DFT results

formula & symmetry & system & method & calculated bandgap energy [eV] & measured \\
\hline
CoLi2GeO4 & No. 7 & - & HSE & 4.01 & - \\
GaNi2Y2 & No. 71 & -0.75% biaxial strain in the (001) plane & HSE & 0.00 & - \\
HgAs2 & No. 164 & - & DFT-LDA & 0.00 & - \\
B2 AlRu & No. 221 & -3.6% uniaxial strain along [001] & rev-vdW-DF2 & 0.00 & unstrained AlRu (Pm-3m): band gap = 0 eV (metallic, no gap) \\
InAgMg2Te4 & No. 121 & - & HSE & 2.02 & - \\
Co3Ge & No. 221 & - & LDA (VWN) & 0.00 & - \\
Ba2Au2Te2Se & C2/m & on the lattice of Ba2Ag2Te2Se & HSE & 1.39 & - \\
Ni0.333Cu0.667Nb2O6 & No. 60 & random solid solution & HSE & 3.41 & - \\